Simulation summary

An ultrathin sheet of PtTe in R-3m (2L) was studied in PBE+D3(BJ), where its cleavage energy equals 0.97 J/m².

Within time-dependent LDA, AtCl4 in I41/amd is found to have a main peak of electron energy loss by TDDFT of 20.4 eV.

Mo2N in P42/mnm was studied in r2SCAN+SOC, where its density of states within about 0.2 eV of the Fermi level equals 0.656 states/eV per atom.

Within the Bethe-Salpeter equation (on r2SCAN's bands), CaGa₂As₂O₇ in R32 is found to have a total oscillator strength of the first bright exciton of 4.76 per nm³, a height of the lowest singlet exciton above the lowest triplet of 758.4 meV, a best-polarised oscillator strength of the first bright exciton of 7.1 per nm³, a binding energy of the lowest singlet exciton by the Bethe-Salpeter equation of 1.250 eV, a height of the first bright exciton above the lowest singlet of 0.000 meV and a separation of the lowest singlet from the first that isn't dark of 0.000 meV.

Ca₂SBr₂ in R-3m was studied in r2SCAN+rVV10, where its volume equals 28.1 Å³ per atom.

Within r2SCAN+rVV10, K₂PdBr₄ (potassium tetrabromopalladate(II)) in P4/mmm (remark: without LO-TO splitting) is found to have a highest zone-center phonon frequency of 250 cm⁻¹. Experimentally, K2PdBr4 (P4/mmm) has a highest zone-centre phonon of 254 cm⁻¹ (powder, far-infrared spectrum).

LaSe in Fm-3m (on the lattice of LaSb) was studied in DFT-PBEsol, where its mean distance to the nearest neighbour equals 3.226 Å and its mean distance from the Se site to its 6 nearest neighbours equals 3.226 Å.

BaPbSn₂O₆ in R3 was studied in hybrid DFT (HSE06), where its volume equals 16.6 Å³ per atom.

Si₃CGe₂(11-20) surface in P3m1 (5.4 Å thin film) was studied in DFT-PBEsol, where its mean distance to the nearest neighbour equals 2.156 Å, its distance between the film's outermost nuclei equals 4.745 Å and its shortest distance between two atoms equals 1.824 Å.

Within r2SCAN+rVV10, PbBiO₂Cl in I4mm is found to have a net magnetic moment of 0.00 μB per atom.

zinc-blende InP in F-43m (-0.75% biaxial strain in the (111) plane) was studied in MACE-MPA-0 (machine-learned potential), where its volume equals 26.5 Å³ per atom. In the lab, unstrained InP (F-43m) shows a volume of 25.41 Å³/atom (diffraction).

LaMn₂Ge₂ in I4/mmm was studied in r2SCAN+rVV10, where its largest atomic moment equals 3.67 μB, its magnetisation equals 0.00 T, its size of the spin polarisation at Fermi level equals 0.0 % and its lead of parallel spins over the best other order equals -108 meV per magnetic atom. Experiment gives it an ordered moment of 3.13 μB (ThCr2Si2-type tetragonal, for Mn, 28 K, powder neutron diffraction) and a saturation moment per atom of 0.62 μB (single crystal, 0 K, magnetization).

BiSbSi₂Se₆ in R3 (element: Sb) was studied in r2SCAN, calibrated, where its isomer shift of ¹²¹Sb equals -8.26 mm/s.

Within r2SCAN+rVV10, alpha-cesium lead iodide in Pm-3m (remark: without LO-TO splitting) is found to have a highest zone-center phonon frequency of 85 cm⁻¹.

Within PBE against the same mixture, CaPb₃Se₄ in Pm-3m (compare: mixture) is found to have an energy in PBE above the mixture of its competing phases of 10 meV per atom.

ScSbO₄ in P2/c was studied in DFT (r2SCAN), where its net magnetic moment equals 0.00 μB per atom.